VS2 [P42/mnm] / PBEsol+DMFT / electronic heat capacity coefficient γ: 8.847 mJ/(mol K²)
Na4PbGe2S6 [C2] / r2SCAN / vibrational entropy (50 K): 52 J/(mol K) / vibrational entropy (100 K): 156 J/(mol K) / vibrational entropy (200 K): 325 J/(mol K) / vibrational entropy (298 K): 441 J/(mol K) / vibrational entropy (600 K): 658 J/(mol K) / vibrational entropy (1000 K): 822 J/(mol K)
VPtSSe3 [P3m1], at the lattice parameters of TaPtSSe3 / PBEsol+DMFT / electronic heat capacity coefficient γ: 44.388 mJ/(mol K²)
Rh [Fm-3m], +1% uniaxial strain along [110] / PBEsol+DMFT / electronic heat capacity coefficient γ: 3.738 mJ/(mol K²); vs measured: unstrained Rh (fcc, Fm-3m): Sommerfeld coefficient 4.9 mJ/(mol K²)
Sr2IrIn8 [P4/mmm] / r2SCAN / energy above hull: 57 meV/atom / cohesive energy: 3.11 eV/atom / states at Fermi level: 0.40 per eV per atom / unenhanced Sommerfeld coefficient: 10.3 mJ/(mol K²) / density: 7.56 g/cm³ / formation energy with spin-orbit coupling: -0.397 eV/atom
LaPtNiZn [R3m] / PBEsol+DMFT / electronic heat capacity coefficient γ: 5.272 mJ/(mol K²)
Ba2CaMg16 [R3m] / r2SCAN / energy above hull: 14 meV/atom / cohesive energy: 1.83 eV/atom / states at Fermi level: 0.54 per eV per atom / unenhanced Sommerfeld coefficient: 23.9 mJ/(mol K²) / density: 2.24 g/cm³
TaMnRh6 [P4/mmm] / r2SCAN / energy above hull: 7 meV/atom / cohesive energy: 5.91 eV/atom / states at Fermi level: 0.78 per eV per atom / unenhanced Sommerfeld coefficient: 14.80 mJ/(mol K²) / density: 12.54 g/cm³ / formation energy with spin-orbit coupling: -0.430 eV/atom
Nb2V5W2 [P-1] / r2SCAN / energy above hull: 99 meV/atom / cohesive energy: 5.78 eV/atom / states at Fermi level: 1.03 per eV per atom / unenhanced Sommerfeld coefficient: 21.78 mJ/(mol K²) / density: 9.92 g/cm³ / formation energy with spin-orbit coupling: 0.019 eV/atom
La3Cu2Ga7 [R-3m] / r2SCAN / energy above hull: 104 meV/atom / cohesive energy: 3.85 eV/atom / states at Fermi level: 0.40 per eV per atom / unenhanced Sommerfeld coefficient: 11.3 mJ/(mol K²) / density: 7.34 g/cm³
cubic Laves phase HfMo2 / r2SCAN / energy above hull: 0.0 meV/atom / cohesive energy: 6.04 eV/atom / states at Fermi level: 0.47 per eV per atom / unenhanced Sommerfeld coefficient: 3.36 mJ/(mol K²) / density: 11.43 g/cm³ / formation energy with spin-orbit coupling: -0.168 eV/atom; vs measured: formation enthalpy -19.2 kJ/mol, or -0.06633 eV/atom (powder, high-temperature direct synthesis calorimetry); HfMo2 (phase not stated): density 11.5 g/cm³ (approximate)
Ti3Pd2PtIn3 [P-62m], ε = +3.6% along [0001], all other strain components zero / PBEsol+DMFT / electronic heat capacity coefficient γ: 27.801 mJ/(mol K²)
DyPt2Ge2 [P4/nmm] / r2SCAN (remark: 4f levels left out) / energy above hull: 16 meV/atom / states at Fermi level: 0.51 per eV per atom / unenhanced Sommerfeld coefficient: 6.00 mJ/(mol K²) / density: 12.63 g/cm³ / formation energy with spin-orbit coupling: -0.910 eV/atom
MnAs2 [Pnnm] / PBEsol+DMFT / electronic heat capacity coefficient γ: 25.101 mJ/(mol K²)
Y2CoS [P21/m] / PBEsol+DMFT / electronic heat capacity coefficient γ: 9.292 mJ/(mol K²)
MoZn3 [Pm-3m] / PBEsol+DMFT / electronic heat capacity coefficient γ: 2.788 mJ/(mol K²)